W3Ta [R-3m] / EAM (force field) / volume: 16.3 Å³ per atom
orthorhombic BaSnSr [Pnma, no. 62] / r2SCAN meta-GGA / highest phonon frequency: 137 cm-1 / highest longitudinal phonon frequency at gamma: 137 cm-1 / mean phonon frequency: 82 cm-1 / Debye temperature of the mean phonon frequency: 156 K / widest phonon gap: 0 cm-1 / zero point energy: 15.2 meV/atom
tetragonal Al₄GePd [I4₁/amd, no. 141] / r2SCAN meta-GGA / mean Bader charge (Pd): -3.99 e / mean Bader charge (Al): 1.66 e / mean Bader charge (Ge): -2.64 e
cubic MnPtSn [F-43m, no. 216], with the lattice vectors of UPtSn / r2SCAN meta-GGA / elastic constant C12: 17.50 GPa / elastic constant C44: 23.42 GPa / largest spin moment on one atom: 4.435 μB / Poisson's ratio (Hill average): 0.212 / longitudinal speed of sound in a polycrystal: 2.697 km/s / transverse speed of sound in a polycrystal: 1.631 km/s; vs experiment: unstrained MnPtSn (cubic half-Heusler, F-43m): ordered moment 3.52 μB (for Mn, 2 K, powder neutron diffraction)